When CrS (NiAs type, P63/mmc, Z = 2) is measured, the volume of the unit cell is 59.93 Å³.
Researchers measured TiSb2 (I4/mcm, Z = 4, 293 K, diffraction) and found that its volume of the unit cell is 257 Å³.
Researchers measured UNi2Al3 (P6/mmm, Z = 1) and found that its volume of the unit cell is 94.24 Å³.
Researchers measured CePt4Ge12 (filled skutterudite, Im-3, Z = 2) and found that its volume of the unit cell is 639.5 Å³.
Researchers measured CdC2N4H8S2Cl2 (Pmn21, Z = 2, 293 K, diffraction) and found that its volume of the unit cell is 494 Å³.
When Ag2H8C6SN4O6 (P-1, Z = 2, 273 K, diffraction) is measured, the volume of the unit cell is 587.1 Å³.
Researchers measured Ti9Ni2Ru18B8 (P4/mbm, 74 atoms per cell, 298 K) and found that its volume of the unit cell is 913.6 Å³.
When C11H9N3O (P-1, 48 atoms per cell, 120 K, diffraction) is measured, the volume of the unit cell is 459.4 Å³.
Researchers measured Cs2KAgF6 (cubic, Fm-3m, 40 atoms per cell) and found that its volume of the unit cell is 772.4 Å³.
Researchers measured Ag2CoCrF7 (Imma, Z = 4, powder) and found that its volume of the unit cell is 585.9 Å³.
When Mn2Cu5P4H2O18 (P-1, Z = 1, diffraction) is measured, the volume of the unit cell is 327.5 Å³.
Researchers measured Nb3Au (A15, Pm-3n, Z = 2, arc-melted, annealed 1 week at 1400 C) and found that its volume of the unit cell is 140.8 Å³.
Researchers measured La4MnCu6S10 (P-1, 21 atoms per cell, diffraction) and found that its volume of the unit cell is 406.6 Å³.
Researchers measured Co2MnSn (D0_3, Fm-3m, Z = 4) and found that its volume of the unit cell is 214.4 Å³.
Researchers measured BiOCl (tetragonal, P4/nmm, Z = 2) and found that its volume of the unit cell is 112.4 Å³.
When SrMo2Se2O11 (P-1, Z = 2, 200 K, diffraction) is measured, the volume of the unit cell is 472.1 Å³.
Researchers measured LuNi2Al3 (HoNi2.6Ga2.4 type, P6/mmm, Z = 3) and found that its volume of the unit cell is 282.8 Å³.
When ErMg (Pm-3m, Z = 1, diffraction) is measured, the volume of the unit cell is 52.99 Å³.
When Cu2Cl2O (Fddd, Z = 8, diffraction) is measured, the volume of the unit cell is 695 Å³.
When SmNiSi3 (Cmmm, 20 atoms per cell, single crystal, single-crystal X-ray diffraction) is measured, the volume of the unit cell is 335.9 Å³.
Researchers measured CuFeCoGe2 (alloy, Pmma, 10 atoms per cell, 295 K, powder X-ray diffraction) and found that its volume of the unit cell is 131.8 Å³.
When Ca3GeO (Imma, Z = 4, single crystal, 100 K, single-crystal XRD) is measured, the volume of the unit cell is 420.8 Å³.
Researchers measured C8H24Cl6N2Re (Fm-3m, 164 atoms per cell, diffraction) and found that its volume of the unit cell is 2078 Å³.
Researchers measured Na (Im-3m, 2 atoms per cell, 293 K, diffraction) and found that its volume of the unit cell is 78.99 Å³.
When KTeF5 (Pbcm, Z = 4, diffraction) is measured, the volume of the unit cell is 487 Å³.
When VRu (P4/mmm, Z = 1, diffraction) is measured, the volume of the unit cell is 27.07 Å³.
Researchers measured CeIr2B2 (CaRh2B2-type orthorhombic, Fddd, Z = 8, 300 K, powder XRD) and found that its volume of the unit cell is 601.5 Å³.
Researchers measured Na2CaP2H16S6O8 (C2/c, Z = 4, 223 K, diffraction) and found that its volume of the unit cell is 1737 Å³.
Researchers measured SiH8C6N4F6 (Cmmm, 50 atoms per cell, 293 K, diffraction) and found that its volume of the unit cell is 473.4 Å³.
Researchers measured FeGe (hexagonal B35 (CoSn type), P6/mmm, 6 atoms per cell) and found that its volume of the unit cell is 87.86 Å³.
When NaMgF3 (Pnma, Z = 4, 275 K, diffraction) is measured, the volume of the unit cell is 225.3 Å³.
When Pb5Cl(PO4)3 (pyromorphite, P63/m, 42 atoms per cell) is measured, the volume of the unit cell is 627.6 Å³.